formula & space group & case & measured & functional & remark & result \\
\hline
Ag$_2$GeSeS$_2$ & Cmc2$_1$ & - & - & DFT-r2SCAN & - & electron band mass 0.16 mₑ \\
Ba2CoUO6 & Fm-3m & - & - & r²SCAN+U & has imaginary modes & largest imaginary phonon frequency -21 cm^-1; phonon cutoff frequency 734 cm^-1 \\
BaSO$_4$ & Pnma & - & field gradient asymmetry 0.68 (for S, by solid-state NMR) & DFT-r2SCAN & - & V$_{zz}$(Ba) -6.25 ×10²¹ V/m²; EFG asymmetry parameter η at the Ba site 0.94; magnitude of the Ba quadrupole coupling constant 35.6 MHz; frequency of the uppermost Ba NQR line 20.3 MHz; V$_{zz}$(S) -0.83 ×10²¹ V/m²; EFG asymmetry parameter η at the S site 0.79 \\
ceria (CeO$_2$) & Fm-3m & n-type carriers & - & r²SCAN+SOC & The electrons are so heavy that they may hop rather than move in bands, which the calculation assumes & thermopower at room temperature for a doping level of 1e+18 cm⁻³ -896 uV/K; thermopower at room temperature for a doping level of 1e+19 cm⁻³ -697 uV/K; thermopower at room temperature for a doping level of 1e+20 cm⁻³ -499 uV/K; thermopower at room temperature for a doping level of 1e+21 cm⁻³ -303 uV/K \\
Lu3Al & Pm-3m & - & - & DFT-PBEsol & - & c$_{44}$ 50.70 GPa; Poisson's ratio (Voigt–Reuss–Hill average) 0.207; polycrystalline longitudinal elastic wave velocity v$_l$ 3.507 km s⁻¹; aggregate shear-wave velocity V$_S$ 2.132 km s⁻¹; Debye temperature from elastic constants 243.5 K \\
TbAg(C2O4)(SO4)·H2O & C2/m, monoclinic & - & - & r²SCAN+rVV10 & 4f levels left out & E_above_hull 54 meV/atom; crystallographic density D$_x$ 4.14 g/cm^3 \\
Gd$_3$NSe$_3$ & Pnma & - & - & DFT-r2SCAN & - & net magnetization 0.49 T \\
BaAg2S2 & P-3m1 & - & - & DFT-r2SCAN & - & average Bader volume of Ag 21.4 Å3; average Bader volume of Ba 25.6 Å3; average Bader volume of S 26.1 Å3 \\
I4$_1$/amd zirconium silicate (100) on P6$_3$cm yttrium indium oxide (10-10) & - & - & - & r²SCAN+rVV10 with HSE06 band edges & - & valence band offset of ZrSiO$_4$ with respect to YInO$_3$ -0.99 eV; conduction band offset of ZrSiO$_4$ with respect to YInO$_3$ 1.93 eV \\
CsAsTeO6 & P312 & - & - & DFT-HSE06 & - & net magnetization 0.00 Bohr magnetons per atom \\
Cd4Al6O12S & I-43m & neutral Al-on-Cd antisite, 46-atom cell, from the pure elements & - & MS1 & doubtful: it includes the strain energy of another functional's geometry & energy of formation -1.61 eV \\
Y$_2$Te$_3$ & Fddd & - & - & r²SCAN+rVV10 & - & cell volume per atom 34.6 Å^3/atom \\
MgY2Ni9 & R3m & +0.75% biaxial strain in the (10-10) plane & - & DFT-r2SCAN & - & net magnetization 0.23 Bohr magnetons per atom \\
BaS$_2$ & C2/c & hole-type charge carriers & - & HSE06+SOC & - & (PF/τ)_max (300 K) 17 ×10¹⁰ W/(m K² s); (PF/τ)_max (600 K) 35 ×10¹⁰ W/(m K² s); (PF/τ)_max (900 K) 44 ×10¹⁰ W/(m K² s) \\
BaRuO4F & P-1 & - & - & DFT-r2SCAN & - & crystallographic density D$_x$ 4.60 g/cm^3 \\
CaFe$_3$Si$_2$O$_8$(OH) & Pnma & - & - & r²SCAN+U & - & electron band mass 11.00 mₑ \\